Calculated properties

Ce2CrIrP2O2 in P-4m2 was studied in r2SCAN, where its real part of the dielectric function at 633 nm equals 4.5 and its optical dielectric constant (imaginary part, 633 nm) equals 9.5.
Within r2SCAN+U+rVV10, Rb3HgMn2Cl9 in P-3m1 is found to have a spacing between the uppermost valence band and the next one of like spin of 0.00 eV.
a silver aluminum selenide (103) [I-42d]/molybdenum ditelluride (0001) [P63/mmc] heterostructure, fit 2 was studied in r2SCAN+rVV10 with HSE06 band edges, where its valence band offset of AgAlSe2 with respect to MoTe2 equals -1.06 eV and its conduction band offset of AgAlSe2 with respect to MoTe2 equals 0.0455 eV.
Within r2SCAN, Cu2ZnSnSe4 in I-42m (+6.75% shear strain between [110] and [001]) (remark: doubtful: the gap is so narrow that the bands may be crossed or inverted) is found to have a calculated VBM–CBM gap of 0.04 eV. As measured, unstrained Cu2ZnSnSe4 (I-4) has a band gap of 1.0 eV.
Within r2SCAN, Ru3Al2Si in Cmmm is found to have a first-neighbor distance r(Ru–Si) of 2.49 Å and a first-neighbor distance r(Ru–Al) of 2.56 Å.
Within r2SCAN+rVV10, the (001) surface of Cu2CdIn2Se5 in Cm (ending in half a plane of Cu over Se) is found to have a mean specific surface energy of 0.64 J/m² and a mean tensile surface stress averaged over in-plane directions of 0.4 N/m.
Within r2SCAN+rVV10, NiRh4Bi5 in Cmmm (remark: the magnetic order is undecided) is found to have a net magnetic moment μ of 0.02 Bohr magnetons per atom.
Within r2SCAN, Na3In2GaO6 in C2/m is found to have a b-axis hole effective mass of 2.3 m₀, an a-axis hole effective mass of 2.4 m₀ and an out-of-plane hole effective mass (⊥ ab) of 21 m₀.
NiSn4 in I4/mmm (+2.4% biaxial strain in the (001) plane, other dimensions held) was studied in PBEsol, where its lowest Γ-point phonon frequency excluding acoustic modes (imaginary reported as negative) equals 18.73 cm-1.
Within r2SCAN+rVV10 and PBEsol+U, Cs2MnP2Se6 in P21/c is found to have a high-frequency dielectric constant of 5.35, an ionic contribution to the dielectric constant of 3.50, an index of refraction (n) of 2.31, a birefringence δ of 0.290, a reflectivity below the band gap of 0.157 and a high-frequency polarizability α_∞ of 46.3 Å³ per formula unit.
Within r2SCAN shifted to the HSE06 gap, Li4VTe3O12 in P2 is found to have a refractive index at 589 nm for light polarized almost perpendicular to the bc plane of 2.02, an index of refraction along b at a wavelength of 589 nm of 2.12 and a RI at 589 nm (3° from the c axis) of 2.17.
Se substituting for Te (5-fold site) in β-TeI in C2/m (1 in 12) was studied in rVV10, where its substitutional energy equals 0.12 eV.
Within r2SCAN with HSE06 band edges, the aluminum self-interstitial (Al_i) in aluminium tantalate (AlTaO4) in C2/m (in the growth that favours it most) is found to have a defect formation energy E^f for a mid-gap Fermi level of 1.16 eV.
A missing silicon atom (v_Si) in ordered CaGe0.5Si0.5N2 in I-4 was studied in HSE06, where its charge-state transition level (4+/3+) referenced to the VBM equals 0.89 eV, its charge-state transition level (4+/3+) under the CBM equals 4.12 eV, its charge-state transition level (3+/2+) referenced to the VBM equals 0.95 eV, its charge-state transition level (3+/2+) under the CBM equals 4.05 eV, its charge-state transition level (2+/1+) referenced to the VBM equals 1.92 eV and its charge-state transition level (2+/1+) under the CBM equals 3.09 eV.
Within r2SCAN, ScTaC in P-3m1 is found to have a maximum atomic magnetic moment μ_max of 0.10 Bohr magnetons, a spontaneous magnetization of 0.00 T, an unsigned degree of spin polarisation at E_F of 0.00 % and an energy of the lowest non-ferromagnetic order relative to the ferromagnetic state of -22 meV per magnetic atom.
Within r2SCAN+U, PbNi2F6 in P-31m is found to have a modulus of elasticity in shear of 27 GPa and an E-modulus of 73 GPa.
thortveitite-type indium germanate (+1.5% biaxial strain in the (001) plane) was studied in PBEsol, where its lowest Γ-point phonon frequency excluding acoustic modes (imaginary reported as negative) equals -41.49 cm-1, its mean clamped-ion dielectric constant equals 4.040 and its zero-frequency electronic refractive index (directional average) equals 2.010.
Palladium at the nickel position (Pd_Ni) (site 2 of 4) in IrCo5Ni4 in P3m1 (25% Pd) was studied in PBEsol (remark: doubtful), where its density of states within about 0.4 eV of the Fermi energy equals 1.157 states/eV per atom, its spin polarisation in the vicinity of the Fermi level equals -46.31 % and its total magnetic moment per cell equals 10.78 Bohr magnetons.
Within r2SCAN, W2Mo13 in P-1 is found to have a W 5d projected DOS at the Fermi level (states/eV per W atom) of 0.39 and a Mo 4d projected DOS at the Fermi level (states/eV per Mo atom) of 0.47.
C18H26F12HgN2P2S2 in P-1 was studied in r2SCAN+rVV10 shifted to the HSE06 gap, where its real part of the refractive index at 589 nm with the electric field 41° off the a axis equals 1.59, its index of refraction at 50° to the b-axis for a wavelength of 589 nm equals 1.76 and its index of refraction at 41° to the b-axis for a wavelength of 589 nm equals 1.88.
Within PET-OMat-S (machine-learned potential), Co3InN in Pm-3m (on the lattice of Co3PdN) is found to have a lowest Γ-point phonon frequency excluding acoustic modes (imaginary reported as negative) of 166.9 cm-1.
Within r2SCAN, Ti6NbZn5 (021) in Cmmm (top layer Zn, then Ti and Zn) is found to have a workfunction of 3.93 eV.
InGa2N3 in Cc was studied in r2SCAN, where its number of 4p electrons per gallium atom in filled states equals 1.0, its centre of gravity of the occupied Ga 4p states with respect to the top of the valence band equals -3.40 eV, its number of 2p electrons per nitrogen atom in filled states equals 4.2 and its centre of gravity of the occupied N 2p states with respect to the top of the valence band equals -2.63 eV.
Within BLYP, zinc-blende gallium(III) arsenide in F-43m (+3% uniaxial strain along [001]) is found to have an atomic volume of 25.9 Å³/atom. When unstrained GaAs (F-43m) is measured, the volume is 22.59 Å³/atom (diffraction).
DyPtSb in F-43m was studied in r2SCAN, where its rms atomic displacement of dysprosium per Cartesian direction at 298 K equals 0.071 Å, its rms atomic displacement of platinum per Cartesian direction at 298 K equals 0.081 Å and its rms atomic displacement of antimony per Cartesian direction at 298 K equals 0.071 Å.
Within r2SCAN+rVV10, CsBiZn2Cl8 in R-3 is found to have an energy separation between the two highest valence bands of 0.00 eV.
pyrochlore yttrium zirconate was studied in MVS, where its calculated VBM–CBM gap equals 3.62 eV.
An aluminum-on-selenium antisite (Al_Se) in AuAlSe2 in Ibam (in the growth that favours it most) was studied in r2SCAN+rVV10 with HSE06 band edges, where its ΔE_f(q = +3) with the Fermi energy at the VBM equals 5.67 eV, its ΔE_f(q = +2) with the Fermi energy at the VBM equals 5.06 eV, its ΔE_f(q = +1) with the Fermi energy at the VBM equals 4.70 eV, its ΔE_f(q = 0) with the Fermi energy at the VBM equals 5.38 eV, its ΔE_f(q = -2) with the Fermi energy at the VBM equals 7.16 eV and its ΔE_f(q = -3) with the Fermi energy at the VBM equals 8.83 eV.
Within LAK, Ta4VB6 in Cmmm (remark: doubtful: it includes the strain energy of another functional's geometry) is found to have a formation energy from the elements of -0.79 eV per atom.
ZrNb2C2 (011) in Immm (top layer Nb, then C) was studied in r2SCAN, where its workfunction equals 3.51 eV.
Within PET-OMat-S (machine-learned potential), In6PAs3Sb2 in P3m1 is found to have a bulk modulus K of 43 GPa.
Within r2SCAN+rVV10 with HSE06 band edges, interstitial H in SrPTe3 in P21/c (in the growth that favours it most) is found to have a defect formation energy E^f for a mid-gap Fermi level of 1.65 eV.